We ran r2SCAN+SOC on n-type conduction in Sr3ZnNb2O9 [P-3m1] and found that its (S²σ/τ)_max at T = 300 K is 16 ×10¹⁰ W/(m K² s), its (S²σ/τ)_max at T = 600 K is 43 ×10¹⁰ W/(m K² s) and its (S²σ/τ)_max at T = 900 K is 64 ×10¹⁰ W/(m K² s).

When orthorhombic-I ZrO2 is calculated with r2SCAN, the bulk modulus is 200 GPa. Experiment gives it a bulk modulus of 290 GPa (OI).

We ran HSE06+SOC on holes in K2MgB4N4H20 [I41/a] (remark: The holes are so heavy that they may hop rather than move in bands, which the calculation assumes) and found that its S at carrier concentration 1e+18 cm⁻³ and T = 900 K is 815 uV/K, its S at carrier concentration 1e+19 cm⁻³ and T = 900 K is 616 uV/K, its S at carrier concentration 1e+20 cm⁻³ and T = 900 K is 418 uV/K and its S at carrier concentration 1e+21 cm⁻³ and T = 900 K is 218 uV/K.

When Mg3TiPt4 [P4/mmm] is calculated with r2SCAN, the magnetic polarization J is 0.066 T and the P(EF) is 25 %.

We ran r2SCAN on the (001) surface of InAlP2 [I-42d] (ending in half a plane of InAl over 2 P, from the bulk band edges) and found that its conduction band minimum below the vacuum level is 3.20 eV.

We ran r2SCAN+rVV10 on K3Y3TiS8 [R-3m] and found that its electric field gradient (EFG) Vzz at titanium nuclei is 0.122 ×10²¹ V/m², its Ti quadrupolar asymmetry parameter ηQ is 0.00, its size of the Ti NMR quadrupolar coupling CQ is 0.729 MHz and its highest ν_NQR(Ti) is 0.156 MHz.

When Mg3Ir2In2 [R-3m] is calculated with r2SCAN, the incompressibility is 102 GPa.

When Ca4PI5 [C2/m] is calculated with r2SCAN+rVV10, the shear modulus of elasticity is 15.5 GPa, the modulus of elasticity is 38.3 GPa, the Poisson ratio is 0.23, the crystallographic density Dx is 3.91 g/cm^3, the bulk modulus is 23.6 GPa and the Ranganathan–Ostoja-Starzewski anisotropy index is 0.35.

When orthorhombic CuS is calculated with r2SCAN+SOC (remark: The undoped crystal's own electrons and holes change the coefficient by 10 μV/K or more up to 10²¹ per cm³ at 300 K, up to 10²¹ at 600 K and up to 10²¹ at 900 K, and the second set's often at heavier doping and lower temperature too. Those values hang on the overlap, and on giving electrons and holes the same relaxation time. r2SCAN can close a real gap. HSE06 gives these bands no gap), the intrinsic charge-carrier density (ni, 300 K) is 7e+21 cm^-3, the intrinsic charge-carrier density (ni, 600 K) is 7e+21 cm^-3 and the intrinsic charge-carrier density (ni, 900 K) is 7e+21 cm^-3.

We ran PBEsol on ordered Sc0.2Ga0.8N [I4/m] and found that its me* is 0.29 m_e.

When TiRh2 [Pnma] is calculated with r2SCAN, the calculated band-gap energy is 0.00 eV.

We ran r2SCAN+U on the (011) surface of Sr2Cr3O8 [P-1] (ending in O over O and SrCr, from the bulk band edges) and found that its conduction band minimum below the vacuum level is 4.04 eV.

When YBi(PO4)2 [I-4m2] is calculated with r2SCAN, the electric field gradient (EFG) Vzz at yttrium nuclei is -5.05 ×10²¹ V/m², the Y quadrupolar asymmetry parameter ηQ is 0.00, the electric field gradient (EFG) Vzz at bismuth nuclei is -12.2 ×10²¹ V/m², the Bi quadrupolar asymmetry parameter ηQ is 0.00, the size of the Bi NMR quadrupolar coupling CQ is 125 MHz and the highest ν_NQR(Bi) is 20.8 MHz.

We ran r2SCAN on TiTa2Ru [I4/mmm] and found that its Ti 3d orbital occupancy per atom is 2.8, its centroid of the occupied Ti 3d PDOS (EF = 0) is -1.86 eV, its Ta 5d orbital occupancy per atom is 4.0, its centroid of the occupied Ta 5d PDOS (EF = 0) is -2.14 eV, its Ru 4d orbital occupancy per atom is 7.3 and its centroid of the occupied Ru 4d PDOS (EF = 0) is -2.94 eV.

When Ba(N3)Cl [P21/m] is calculated with r2SCAN, the N–N nearest-neighbor distance is 1.17 Å, the NN Ba–N separation is 2.96 Å and the NN Ba–Cl separation is 3.13 Å.

We ran PBEsol on Ru9Al7 [Pm-3m] and found that its crystallographic density Dx is 8.61 g/cm^3, its decomposition energy (negative if stable) is 40 meV/atom and its density of states at the Fermi level is 0.73 per eV per atom.

When HgCd3SeTe3 [Cm] is calculated with PBEsol, the heat of formation is -0.35 eV/atom.

When a Sn monovacancy in Cu6SnWSe8 [F-43m] is calculated with r2SCAN with HSE06 band edges, the E_ZPL (hole capture, initial charge +1) is 0.54 eV, the lattice reorganization energy λ (h⁺ capture, initial q = +1) is 0.16 eV, the avg. phonon energy (h⁺ capture at q = +1) is 15 meV, the lower-bound Huang-Rhys factor for capture of a hole by the defect with charge +1 is 10.2, the classical activation barrier to radiationless hole capture at a centre of charge +1 is 0.24 eV and the vertical emission energy for radiative hole capture by the +1 state is 0.38 eV.

When Ba3Rh2 [R-3] is calculated with r2SCAN, the PDOS(EF) of barium 5d orbitals per eV per atom of Ba is 0.32 and the PDOS(EF) of rhodium 4d orbitals per eV per atom of Rh is 0.39.

We ran WC on Ga [Pa-3] (remark: doubtful) and found that its DOS within ~0.2 eV of EF is 0.373 states/eV per atom.

We ran HSE06@PBE on RbYS2 [R-3m] (under 2 GPa) and found that its calculated band-gap energy is 3.21 eV. In experiments on RbYS2 (R-3m), the band gap is 4.04 eV (doped, band edge in photoluminescence excitation).

We ran r2SCAN+SOC on C17H17N3OS [P-1] and found that its Eg (r2SCAN+SOC) is 2.28 eV.

When ordered TaGe0.5Si1.5 [P4mm] is calculated with PBEsol, the lowest zone-centre optic mode frequency (negative when imaginary) is 130.2 cm^-1, the ρph(300 K) in the ab plane is 9.460 μΩ·cm, the phonon contribution to the c-axis resistivity at 300 K is 13.09 μΩ·cm, the e-ph coupling constant is 0.277 and the electron mean free path at 300 K is 13.26 nm. Measurements on TaGe0.5Si1.5 (alloy, P6222) find a resistivity of 73 μΩ cm (298 K).

When n-type conduction in HfSnO4 [I4_1md] is calculated with r2SCAN+SOC, the S at carrier concentration 1e+18 cm⁻³ and T = 300 K is -360 uV/K, the S at carrier concentration 1e+19 cm⁻³ and T = 300 K is -174 uV/K and the S at carrier concentration 1e+20 cm⁻³ and T = 300 K is -50 uV/K.